Computed values

CaY2O4 [Cmcm], Li on Ca's site; r2SCAN with HSE06 band edges; ZPL (e⁻ capture at q = 0) 3.86 eV; lattice reorganization energy λ (e⁻ capture, initial q = 0) 1.27 eV; avg. phonon energy (e⁻ capture at q = 0) 47 meV; lower-bound Huang-Rhys factor for capture of an electron by the defect with charge 0 27.3; classical electron capture barrier for charge state 0 1.31 eV; luminescence band maximum for radiative capture of an electron by the defect with charge 0 2.58 eV
hexagonal DyPdTl [#189]; DFT-r2SCAN; Dy-5d N(EF) per eV per Dy atom 1.01; Pd-4d N(EF) per eV per Pd atom 0.19; Tl-6s N(EF) per eV per Tl atom 0.028; Tl-6p N(EF) per eV per Tl atom 0.84
AsSAt [P21/m]; DFT-HSE06; calculated smallest valence-to-conduction band gap at the same k-point 1.819 eV; reciprocal of the direction-averaged inverse hole effective mass 0.532 mₑ
trigonal Cs2F6Zr [#164], Al_Zr center; r2SCAN with HSE06 band edges (remark: further charges may be stable); luminescence band width at 300 K for capture of an electron by the defect with charge 0 0.99 eV
amorphous Al2O3–SiO2 (72.4 mol% Al2O3, 27.6 mol% SiO2); r2SCAN with HSE06's shift (remark: a learned potential made the glass); calculated Tauc gap 5.773 eV; index of refraction (n) for 633 nm light 1.641
orthorhombic AlGa4P4Sb [#44], (001) in-plane biaxial strain of -1%; DFT-HSE06; lowest Γ-point phonon frequency excluding acoustic modes (imaginary reported as negative) 67.85 cm^-1
monoclinic NbO4Y [#13]; DFT-HSE06; calculated band-gap energy 5.0 eV; vs experimental value: NbO4Y (C2/c): band gap = 4.4 eV (transmittance)
monoclinic Al4GeO8 [#12]; DFT-r2SCAN; slope of ω(P) for the highest-energy phonon 4.6 cm-1/GPa; −d ln ω_max/d ln V 0.93; lowest mode gamma of vibrations at 50 cm-1 or higher -0.79; K0 185 GPa
orthorhombic BiClSe [#62]; r2SCAN+rVV10; K/μ 1.97; speed of sound (longitudinal) 2.59 km s⁻¹; transverse sound velocity 1.43 km s⁻¹; mean acoustic wave velocity 1.59 km s⁻¹; Debye temperature θD 159 K; κL,min 0.34 W/m·K
Ca2PbSe3 [P-3m1]; DFT-HSE06; formation enthalpy -1.7 eV per atom
MgInSn3 [Ama2]; DFT-r2SCAN; interband part of Im ε(ω) at a photon energy of 0.5 eV 42; interband part of Im ε(ω) at a photon energy of 0.75 eV 41; interband part of Im ε(ω) at a photon energy of 1 eV 40; interband part of Im ε(ω) at a photon energy of 1.25 eV 43; interband part of Im ε(ω) at a photon energy of 1.5 eV 43; interband part of Im ε(ω) at a photon energy of 2 eV 36
Sr5Mg4In4 [I4/m]; DFT-r2SCAN (remark: metallic, and in good metals electrons carry most of the heat); K/μ 3.09; speed of sound (longitudinal) 3.29 km s⁻¹; transverse sound velocity 1.56 km s⁻¹; mean acoustic wave velocity 1.76 km s⁻¹; Debye temperature θD 165 K; κL,min 0.35 W/m·K